First-principles data

Crystal	Space group	Theory	Result	expt.
strontium gallium silicide (Sr2GaSi)	No. 11	r2SCAN	bare plasma frequency ωpl 2.13 eV; root-mean-square Fermi velocity 3.16 ×10⁵ m/s; bulk resistivity × electron mean free path 36.9 ×10⁻¹⁶ Ω m²; minimum plasma frequency 1.25 eV; largest principal plasma frequency 2.55 eV; ρ0λ along the best axis 26.4 ×10⁻¹⁶ Ω m²	-
calcium nickel germanide (Ca2NiGe3)	No. 69	r2SCAN	bare plasma frequency ωpl 3.38 eV; root-mean-square Fermi velocity 4.92 ×10⁵ m/s; bulk resistivity × electron mean free path 22.2 ×10⁻¹⁶ Ω m²; minimum plasma frequency 2.36 eV; largest principal plasma frequency 3.97 eV; ρ0λ along the best axis 16.8 ×10⁻¹⁶ Ω m²	-
VRhZn	P4/nmm	r2SCAN	bare plasma frequency ωpl 2.66 eV; root-mean-square Fermi velocity 2.91 ×10⁵ m/s; bulk resistivity × electron mean free path 23.8 ×10⁻¹⁶ Ω m²; minimum plasma frequency 1.41 eV; largest principal plasma frequency 3.10 eV; ρ0λ along the best axis 16.8 ×10⁻¹⁶ Ω m²	-
calcium platinum silicide (CaPt5Si3)	No. 63	r2SCAN	bare plasma frequency ωpl 3.32 eV; root-mean-square Fermi velocity 4.73 ×10⁵ m/s; bulk resistivity × electron mean free path 22.7 ×10⁻¹⁶ Ω m²; minimum plasma frequency 2.56 eV; largest principal plasma frequency 3.86 eV; ρ0λ along the best axis 17.9 ×10⁻¹⁶ Ω m²	-
rubidium cerium chloride (Rb5Ce2Cl12)	No. 12	r2SCAN+U	bare plasma frequency ωpl 0.05 eV; root-mean-square Fermi velocity 0.06 ×10⁵ m/s; minimum plasma frequency 0.01 eV; largest principal plasma frequency 0.09 eV; ρ0λ along the best axis 507 ×10⁻¹⁶ Ω m²; spin polarization P of the electric current 100 %	-
Sc-Hf-Zr compound Sc2Hf2Zr5	No. 12	r2SCAN	bare plasma frequency ωpl 3.58 eV; root-mean-square Fermi velocity 2.91 ×10⁵ m/s; bulk resistivity × electron mean free path 12.0 ×10⁻¹⁶ Ω m²; minimum plasma frequency 2.94 eV; largest principal plasma frequency 4.26 eV; ρ0λ along the best axis 8.55 ×10⁻¹⁶ Ω m²	-
Ti-Fe-Zn compound Ti6FeZn5	No. 71	r2SCAN	bare plasma frequency ωpl 1.48 eV; root-mean-square Fermi velocity 1.54 ×10⁵ m/s; bulk resistivity × electron mean free path 38.2 ×10⁻¹⁶ Ω m²; minimum plasma frequency 1.32 eV; largest principal plasma frequency 1.71 eV; ρ0λ along the best axis 29.9 ×10⁻¹⁶ Ω m²	-
yttrium magnesium iron carbide (Y2MgFeC)	No. 123	r2SCAN	bare plasma frequency ωpl 2.41 eV; root-mean-square Fermi velocity 2.50 ×10⁵ m/s; bulk resistivity × electron mean free path 23.2 ×10⁻¹⁶ Ω m²; minimum plasma frequency 2.01 eV; largest principal plasma frequency 2.59 eV; ρ0λ along the best axis 20.0 ×10⁻¹⁶ Ω m²	-
strontium phosphide (Sr8P5)	No. 12	r2SCAN+rVV10	bare plasma frequency ωpl 0.90 eV; root-mean-square Fermi velocity 2.85 ×10⁵ m/s; bulk resistivity × electron mean free path 189 ×10⁻¹⁶ Ω m²; minimum plasma frequency 0.75 eV; largest principal plasma frequency 1.04 eV; ρ0λ along the best axis 144 ×10⁻¹⁶ Ω m²	-
Sc-Fe-Al compound Sc4FeAl	No. 15	r2SCAN	bare plasma frequency ωpl 1.50 eV; root-mean-square Fermi velocity 1.41 ×10⁵ m/s; bulk resistivity × electron mean free path 34.1 ×10⁻¹⁶ Ω m²; minimum plasma frequency 1.01 eV; largest principal plasma frequency 1.91 eV; ρ0λ along the best axis 21.5 ×10⁻¹⁶ Ω m²	-
LaAg3Ga	Cm	r2SCAN	bare plasma frequency ωpl 3.51 eV; root-mean-square Fermi velocity 4.77 ×10⁵ m/s; bulk resistivity × electron mean free path 21.3 ×10⁻¹⁶ Ω m²; minimum plasma frequency 3.16 eV; largest principal plasma frequency 4.01 eV; ρ0λ along the best axis 17.7 ×10⁻¹⁶ Ω m²	-
Sc-Ga compound ScGa6	No. 125	r2SCAN	bare plasma frequency ωpl 4.64 eV; root-mean-square Fermi velocity 9.05 ×10⁵ m/s; bulk resistivity × electron mean free path 22.2 ×10⁻¹⁶ Ω m²; minimum plasma frequency 3.42 eV; largest principal plasma frequency 5.14 eV; ρ0λ along the best axis 18.6 ×10⁻¹⁶ Ω m²	-
Sc6As2Te3S	No. 12	r2SCAN	bare plasma frequency ωpl 2.57 eV; root-mean-square Fermi velocity 3.59 ×10⁵ m/s; bulk resistivity × electron mean free path 28.2 ×10⁻¹⁶ Ω m²; minimum plasma frequency 1.73 eV; largest principal plasma frequency 3.17 eV; ρ0λ along the best axis 19.5 ×10⁻¹⁶ Ω m²	-
strontium platinum copper antimonide (Sr2Pt3CuSb4)	No. 115	r2SCAN	bare plasma frequency ωpl 4.07 eV; root-mean-square Fermi velocity 6.25 ×10⁵ m/s; bulk resistivity × electron mean free path 20.6 ×10⁻¹⁶ Ω m²; minimum plasma frequency 3.24 eV; largest principal plasma frequency 4.42 eV; ρ0λ along the best axis 17.6 ×10⁻¹⁶ Ω m²	-
molybdenum nickel boride (Mo2NiB2)	No. 127	r2SCAN	bare plasma frequency ωpl 4.24 eV; root-mean-square Fermi velocity 4.28 ×10⁵ m/s; bulk resistivity × electron mean free path 12.3 ×10⁻¹⁶ Ω m²; minimum plasma frequency 3.95 eV; largest principal plasma frequency 4.37 eV; ρ0λ along the best axis 11.6 ×10⁻¹⁶ Ω m²	-
LaGeSb	Cmcm	r2SCAN+rVV10	bare plasma frequency ωpl 4.35 eV; root-mean-square Fermi velocity 8.25 ×10⁵ m/s; bulk resistivity × electron mean free path 24.2 ×10⁻¹⁶ Ω m²; minimum plasma frequency 1.49 eV; largest principal plasma frequency 5.74 eV; ρ0λ along the best axis 15.3 ×10⁻¹⁶ Ω m²	-
ZnGa2Sn2	P4/mbm	r2SCAN	bare plasma frequency ωpl 7.06 eV; root-mean-square Fermi velocity 10.6 ×10⁵ m/s; bulk resistivity × electron mean free path 11.1 ×10⁻¹⁶ Ω m²; minimum plasma frequency 6.85 eV; largest principal plasma frequency 7.47 eV; ρ0λ along the best axis 9.60 ×10⁻¹⁶ Ω m²	-
Y5Ag	P4/mmm	r2SCAN	bare plasma frequency ωpl 2.90 eV; root-mean-square Fermi velocity 3.23 ×10⁵ m/s; bulk resistivity × electron mean free path 20.1 ×10⁻¹⁶ Ω m²; minimum plasma frequency 1.47 eV; largest principal plasma frequency 3.39 eV; ρ0λ along the best axis 14.8 ×10⁻¹⁶ Ω m²	-
Zr4RhPd3	Pm	r2SCAN	bare plasma frequency ωpl 2.89 eV; root-mean-square Fermi velocity 2.96 ×10⁵ m/s; bulk resistivity × electron mean free path 18.5 ×10⁻¹⁶ Ω m²; minimum plasma frequency 2.70 eV; largest principal plasma frequency 3.12 eV; ρ0λ along the best axis 16.2 ×10⁻¹⁶ Ω m²	-
tungsten iridium phosphide (WIrP)	No. 62	r2SCAN	bare plasma frequency ωpl 1.29 eV; root-mean-square Fermi velocity 2.51 ×10⁵ m/s; bulk resistivity × electron mean free path 80.3 ×10⁻¹⁶ Ω m²; minimum plasma frequency 1.00 eV; largest principal plasma frequency 1.62 eV; ρ0λ along the best axis 52.7 ×10⁻¹⁶ Ω m²	-
aluminum chromium selenide (AlCr2Se4)	No. 227	r2SCAN	bare plasma frequency ωpl 2.22 eV; root-mean-square Fermi velocity 3.49 ×10⁵ m/s; bulk resistivity × electron mean free path 37.1 ×10⁻¹⁶ Ω m²; spin polarization P of the electric current 82 %	-
Sr2Sn3Ge	Imm2	r2SCAN	bare plasma frequency ωpl 4.70 eV; root-mean-square Fermi velocity 8.80 ×10⁵ m/s; bulk resistivity × electron mean free path 20.3 ×10⁻¹⁶ Ω m²; minimum plasma frequency 3.65 eV; largest principal plasma frequency 5.89 eV; ρ0λ along the best axis 14.1 ×10⁻¹⁶ Ω m²	-
Ti-Co-In compound Ti5Co4In	No. 123	r2SCAN	bare plasma frequency ωpl 3.06 eV; root-mean-square Fermi velocity 3.09 ×10⁵ m/s; bulk resistivity × electron mean free path 17.8 ×10⁻¹⁶ Ω m²; minimum plasma frequency 2.33 eV; largest principal plasma frequency 3.37 eV; ρ0λ along the best axis 14.4 ×10⁻¹⁶ Ω m²	-
calcium nickel arsenide (CaNi2As2)	No. 139	r2SCAN	bare plasma frequency ωpl 4.85 eV; root-mean-square Fermi velocity 5.71 ×10⁵ m/s; bulk resistivity × electron mean free path 12.2 ×10⁻¹⁶ Ω m²; minimum plasma frequency 4.34 eV; largest principal plasma frequency 5.75 eV; ρ0λ along the best axis 9.53 ×10⁻¹⁶ Ω m²	plasma energy = 4.34 eV (single crystal, in the basal plane, 300 K, ab-plane reflectance)